Computed values

Compound & Space group & Case & Method & Remark & Result & measured \\
\hline
rubidium bromide (RbBr$_{3}$) & Cmc2$_{1}$, no. 36 & - & G0W0 with spin-orbit coupling & - & calculated electronic band gap 4.46 eV & - \\
TaOF$_{3}$ & I4/m, no. 87 & - & r2SCAN+rVV10 & - & volumetric mass density 6.40 g/cm3; formation energy ΔE$_{cp}$ relative to the most competing phases 121 meV per atom; E$_{coh}$ 6.09 eV atom⁻¹ & - \\
zinc mercury sulfide (ZnHg$_{3}$S$_{4}$) & P-43m, no. 215 & - & DFT (PBEsol) & - & volumetric mass density 6.960 g/cm3; mean nearest-neighbour distance 2.414 Å; cell parameter a 5.746 Å; mean Zn–neighbor distance (4 nearest neighbors) 2.337 Å; mean Hg–neighbor distance (4 nearest neighbors) 2.543 Å & - \\
WOs intermetallic & Pmma, no. 51 & - & the learned potential PET-MAD, at its own relaxed structure and not DFT's & - & MLIP-relaxed volume 14.96 Å³/atom; formation energy from a machine learning potential at its own optimized geometries 0.074 eV atom⁻¹; energy relative to competing phases from a machine-learning potential at its own optimized geometries 91 meV per atom & - \\
strontium magnesium mercury phosphide (Sr$_{5}$Mg$_{6}$Hg$_{4}$P$_{10}$) & C2/m, no. 12 & - & r2SCAN meta-GGA & - & electron effective mass 0.35 m₀ & - \\
PaNSe & P4/nmm, no. 129 & - & HSE06 hybrid DFT & - & calculated smallest direct gap 0.32 eV & - \\
B2 YZn & - & +1.5% [001] uniaxial strain & DFT (PBEsol) & - & electrical resistivity at 300 K 65.0 uOhm cm & unstrained YZn (β' (ordered beta-brass type), Pm-3m): resistivity = 30 μΩ cm (single crystal, 298 K, approximate value) \\
LiI & P63mc & - & GW (G0W0@PBE) & - & calculated electronic band gap 6.36 eV & LiI (P63mc): optical gap = 6.12 eV (film, exciton spectrum) \\
LaP & P63/mmc & - & r2SCAN meta-GGA & - & net magnetic moment μ 0.00 μB/atom & - \\
barium cadmium antimonide (BaCd$_{2}$Sb$_{2}$) & P-3m1, no. 164 & - & r2SCAN+rVV10 & - & volumetric mass density 6.26 g/cm3; formation energy ΔE$_{cp}$ relative to the most competing phases -58 meV per atom; E$_{coh}$ 2.78 eV atom⁻¹ & - \\
LiPdAl$_{2}$ intermetallic & Fm-3m, no. 225 & - & DFT-LDA & without LO-TO splitting & highest phonon wavenumber at q = 0 (without LO–TO splitting) 437 cm^-1 & - \\
Li3Cr3Te4I4 & R3m & - & r2SCAN meta-GGA & - & formation energy -0.75 eV atom⁻¹ & - \\
TlInO2 & R-3m & - & r2SCAN+rVV10 & - & bulk modulus B$_{0}$ 111 GPa & - \\
crystal of GaAs with germanium doping of 10^17.85 per cm³, thermally annealed at 350 °C following 1000 °C growth at anion share 0 under hydrogen at 10^−3.5 bar & - & - & HSE (33% exact exchange) defect and phase energies in mass action & - & solute supersaturation Δμ -0.993 eV & - \\
ThTeO5 & C2/c & - & an optimally tuned hybrid with spin-orbit coupling & - & calculated electronic band gap 4.76 eV & - \\
B$_{3}$N$_{2}$As & I-4m2, no. 119 & - & DFT-LDA & - & electron effective mass 0.29 m₀ & - \\
CH$_{3}$OSCl & P2$_{1}$/c, no. 14 & - & r2SCAN+D4 & - & formation energy -0.42 eV atom⁻¹ & - \\
NaGaOSe & P6$_{3}$/m, no. 176 & - & r2SCAN meta-GGA & - & mean atomic volume 26.5 Å³/atom & - \\
geikielite (MgTiO$_{3}$) & - & 5 GPa & DFT (PBEsol) & - & Hill shear modulus 94.50 GPa; Hill Young's modulus E$_{H}$ 244.3 GPa; C11 357.7 GPa; C12 166.0 GPa; C13 113.2 GPa & - \\
calcite-type ScBO$_{3}$ & - & 1.5 GPa & r2SCAN meta-GGA & doubtful & direction-averaged hole mass m$_{h}$ (harmonic mean) 1.736 m₀ & - \\
magnesium palladium selenide (MgPd$_{5}$Se) & P4/mmm, no. 123 & - & r2SCAN meta-GGA & - & formation energy -0.43 eV atom⁻¹ & - \\
titanium nickel hydride (Ti$_{4}$NiH$_{5}$) & I-4m2, no. 119 & - & r2SCAN meta-GGA & - & formation energy -0.45 eV atom⁻¹ & - \\
manganese tin oxide (MnSn$_{2}$O$_{6}$) & P4$_{2}$/mnm, no. 136 & - & DFT (PBE) & - & maximum on-site magnetic moment 2.45 μB; spontaneous magnetization 0.34 T; energy of the lowest non-ferromagnetic order relative to the ferromagnetic state 0.0 meV per magnetic atom & - \\
delta′-NbN & P6$_{3}$/mmc, no. 194 & - & r2SCAN meta-GGA & - & formation energy -1.31 eV atom⁻¹ & NbN (phase not stated): formation enthalpy = -56.2 kcal/mol (298 K) \\